DFT results

Pd2AgCu3 intermetallic in I4/mmm, No. 139; BEEF-vdW; energy of formation -0.09 eV per atom
Cd2ZnO3 in Imm2; r2SCAN shifted to the HSE06 gap; refractive index at 589 nm (along a) 2.16; refractive index at 589 nm (along b) 2.17; refractive index at 589 nm (along c) 2.19
La2(SO4)3 in C2/c, No. 15; r2SCAN meta-GGA; bulk over shear modulus 2.01; longitudinal sound speed 4.89 km/s; transverse sound speed 2.68 km/s; mean sound speed 2.98 km/s; Debye temperature 362 K; minimum lattice thermal conductivity 0.95 W/(m K)
CrFeNi2 intermetallic in P4/mmm, No. 123; r2SCAN meta-GGA; elastic constant (C11) 233 GPa; elastic constant (C12) 138 GPa; elastic constant (C13) 141 GPa; elastic constant (C33) 281 GPa; elastic constant (C44) 144 GPa; elastic constant (C66) 125 GPa
Li3NbO4(110) on top of Ge3N4(10-10); r2SCAN+rVV10 with HSE06 band edges; valence offset (film less substrate) -1.84 eV; conduction offset (film less substrate) -0.184 eV
LiNbIrIn intermetallic in F-43m, No. 216; HSE06 hybrid DFT; calculated band gap 1.09 eV
strontium thorium bromide (SrThBr6) in Pmma, No. 51, hole carriers; r2SCAN+SOC; highest power factor over relaxation time (300 K) 4.1 ×10¹⁰ W/(m K² s); highest power factor over relaxation time (600 K) 8.4 ×10¹⁰ W/(m K² s); highest power factor over relaxation time (900 K) 11 ×10¹⁰ W/(m K² s)
Nb4Mo3Ir intermetallic in Pmmm, No. 47, recoil-free γ-ray resonance absorption by iridium-193; r2SCAN meta-GGA; isomer shift against Ir metal (Ir) 1.49 mm/s
BaMg2NiGa intermetallic in P4/mmm, No. 123; r2SCAN meta-GGA; electrons per atom (filled shells, Ga 4p) 3.1; band centre from the Fermi level (filled shells, Ga 4p) -2.15 eV
ThNp3S4 in Cmmm; r2SCAN meta-GGA; magnetisation 0.26 T; spin polarisation at Fermi level 7 %
UPu4O10 in I4/m; r2SCAN meta-GGA; nearest neighbours (U–O) 2.31 Å; nearest neighbours (Pu–O) 2.33 Å
Y3ScAg4 in P4/mmm; r2SCAN meta-GGA; unscreened plasma energy of free electrons 4.77 eV; least unscreened plasma energy over polarisations 4.33 eV; lowest plasmon 11.30 eV; plasmonic quality −ε1/ε2 at 633 nm 0.56; sunlight absorbed by an opaque piece 39 %; daylight through a 10 nm film 52 %
gadolinium iron silicide (GdFe2Si2) in I4/mmm, No. 139; r2SCAN meta-GGA; net moment 2.42 μB per atom
copper tantalum oxide (CuTa2O6) in C2/m, No. 12; HSE06 hybrid DFT; calculated least direct gap 3.79 eV; calculated band gap with spin-orbit coupling 3.71 eV [experiment: CuTa2O6 (phase not stated): band gap 2.4 eV]
zinc blende AlP in F-43m, No. 216, biaxially strained by -0.8% in the (111) plane; r2SCANh; calculated band gap 2.35 eV [experiment: unstrained AlP (F-43m): band gap 2.45 eV (300 K)]
silver gold germanide (Ag2AuGe) in F-43m, No. 216; r2SCAN meta-GGA; permittivity at 633 nm (ε1) -8.8; permittivity at 633 nm (ε2) 30
silver cobalt vanadium sulfide (Ag2CoV2S6) in C2/m, No. 12; HSE06 hybrid DFT; calculated least direct gap 1.34 eV
CrV(PO4)2 in P1, No. 1; r2SCAN+U; energy above hull 57 meV/atom; density 3.47 g/cm³
C12H12CoN8 in P21/c, No. 14; r2SCAN+rVV10; electrons per atom (filled shells, H 1s) 0.6; band centre from the valence band top (filled shells, H 1s) -7.08 eV
C30H18O6 in P-1, No. 2; r2SCAN+rVV10; nearest neighbours (C–H) 1.08 Å; nearest neighbours (C–C) 1.36 Å; nearest neighbours (C–O) 1.36 Å
B2 YMg(111) surface, terminated by Y over Mg; r2SCAN meta-GGA; work function 2.73 eV
La3CrSe6 in Pnnm; r2SCAN+rVV10; energy above hull 14 meV/atom; cohesive energy 5.24 eV/atom; density 6.18 g/cm³
NbV2Sn in P4/mmm; r2SCAN meta-GGA; electrons per atom (filled shells, Nb 4d) 4.4; band centre from the Fermi level (filled shells, Nb 4d) -2.27 eV; electrons per atom (filled shells, V 3d) 3.9; band centre from the Fermi level (filled shells, V 3d) -1.85 eV; electrons per atom (filled shells, Sn 5s) 1.4; band centre from the Fermi level (filled shells, Sn 5s) -8.33 eV
cobalt gallium aluminum oxide (CoGaAlO4) in P4122, No. 91; r2SCAN+U; field gradient Vzz (Co) 0.21 ×10²¹ V/m²; field gradient's asymmetry (Co) 0.58; quadrupole coupling size (Co) 2.12 MHz; highest NQR line (Co) 0.439 MHz; field gradient Vzz (Ga) -2.91 ×10²¹ V/m²; field gradient's asymmetry (Ga) 0.11
lanthanum zinc aluminum sulfide (La3ZnAlS7) in P63, No. 173, (11-20) surface plane, terminated by La over S; r2SCAN meta-GGA; surface energy 0.78 J/m²
europium vanadium oxide (Eu2VO4) in C2/m, No. 12; r2SCAN+U; states at the Fermi level 1.09 per eV per atom
Si in Ia-3, No. 206, under 1.5 GPa; TPSS; volume 17.9 Å³ per atom [experiment: Si (Ia-3) at ambient pressure: volume 18.26 Å³/atom (diffraction)]
copper indium selenide (CuInSe2) in C2/m, No. 12; DFT (PBEsol); volume 20.2 Å³ per atom [experiment: CuInSe2 (I-42d): volume 24.26 Å³/atom (diffraction)]
Ca2MnIrO6 in P21/m; r2SCAN+U shifted to the HSE06 gap; calculated onset above band gap 0.07 eV; onset of direct absorption at 10 per μm 1.25 eV; direct absorption at 589 nm 38 per μm; efficiency of an ideal solar cell 0.5 μm thick by direct absorption 30.6 %
nickel gallium sulfide (Ni2GaS3) in Cc, No. 9, neutral antisite Ga on the Ni sublattice (site 2 of 2), 36-atom cell, μ_i = μ_i(pure element); WC (remark: doubtful: it includes the strain energy of another functional's geometry); defect formation energy -0.58 eV
ZrSnS2Se2 in C2/m, No. 12, free-standing 2D crystal, 2L; r2SCAN+D3(BJ); cleavage energy 0.31 J/m²
La6Sb3P2Te in C2/m, No. 12; r2SCAN+rVV10; mean Bader basin volume (La) 23.8 Å³; mean Bader basin volume (Sb) 43.3 Å³; mean Bader basin volume (P) 35.5 Å³; mean Bader basin volume (Te) 41.3 Å³